Computed values

Calculations on BaI4 (space group Cm) with r2SCAN yield an atomic volume of 47.6 A^3/atom. Calculations on CuIn (space group P4/nmm) with r2SCAN yield an atomic volume of 17.9 A^3/atom. Calculations on cubic BAs (space group F-43m) (+2.4% biaxial strain in the (111) plane) with GFN1-xTB (tight binding) yield an atomic volume of 13.6 A^3/atom. Experiment gives unstrained BAs (F-43m) a volume of 13.63 Å³/atom (diffraction). Calculations on hexagonal close-packed Zn (15 GPa) with LDA yield an atomic volume of 11.9 A^3/atom. As measured, Zn (P63/mmc) at ambient pressure has a volume of 15.21 Å³/atom (diffraction). With LDA, we obtain for NbTaN₂ (space group P6̄m2) an atomic volume of 10.5 A^3/atom. Calculations on ZnSc₃C (space group Pm3̄m) with PET-OMAD-S (machine-learned potential) yield an atomic volume of 17.6 A^3/atom. Calculations on B1 TaC with PBE yield an atomic volume of 11.2 A^3/atom. As measured, it has a volume of 11.04 Å³/atom (diffraction). With r²SCAN+U, we obtain for LiFeCr2O6 (space group R3) an atomic volume of 9.3 A^3/atom. With r2SCAN, we obtain for Mn₃Na₂Cl₈ (space group R3̄m) an atomic volume of 24.0 A^3/atom. When it is measured, the volume is 24.19 Å³/atom (diffraction). With r2SCAN, we obtain for Al₃Ni₃Si₄ (space group Im3̄m) an atomic volume of 13.3 A^3/atom. With GFN1-xTB (tight binding), we obtain for GaAlP₂ (space group R3m) an atomic volume of 21.9 A^3/atom. With MACE-MPA-0 (machine-learned potential), we obtain for zinc-blende CdS (space group F-43m) (+1.5% biaxial strain in the (110) plane) an atomic volume of 26.7 A^3/atom. As measured, unstrained CdS (F-43m) has a volume of 24.81 Å³/atom (diffraction). Calculations on ilmenite-type MgGeO₃ (space group R3̄) with r²SCAN0 yield an atomic volume of 9.5 A^3/atom. As measured, it has a volume of 9.67 Å³/atom (diffraction). With PBEsol, we obtain for ZnTi₂C (space group R3̄m) an atomic volume of 13.2 A^3/atom. Calculations on VZnAgO₄ (space group I4̄) with r2SCAN yield an atomic volume of 15.0 A^3/atom. With PET-MAD-S 1.6+D3(BJ) (machine-learned potential), we obtain for ZB InP (6 GPa) an atomic volume of 23.5 A^3/atom. In experiments on InP (F-43m) at ambient pressure, the volume is 25.03 Å³/atom (diffraction). With r²SCAN+U, we obtain for Na₂Mn₂As₃O₁₁ (space group C2) an atomic volume of 13.8 A^3/atom. With r²SCAN+rVV10, we obtain for Cu₄LaPO (space group P3̄m1) an atomic volume of 14.2 A^3/atom. With r2SCAN, we obtain for RuAgLa₂O₆ (space group Pnnm) an atomic volume of 15.2 A^3/atom. With r2SCAN, we obtain for TeO₂ (space group P3₁21) an atomic volume of 15.8 A^3/atom. Measurements on TeO2 (P41212) find a volume of 14.70 Å³/atom (diffraction). With r2SCAN, we obtain for Au₂CaBaGe₂ (space group P3̄m1) (NSP calculation) an atomic volume of 24.2 A^3/atom. Calculations on VAl₂BeO₆ (space group P1̄) with r²SCAN+U yield an atomic volume of 9.1 A^3/atom. Calculations on 2H-MnBaO₃ (space group P6₃/mmc) with r2SCAN yield an atomic volume of 13.6 A^3/atom. When MnBaO3 (P63/mmc) is measured, the volume is 13.54 Å³/atom (diffraction). Calculations on PuLu₂B₂ (space group P6̄m2) with PBE yield an atomic volume of 17.6 A^3/atom.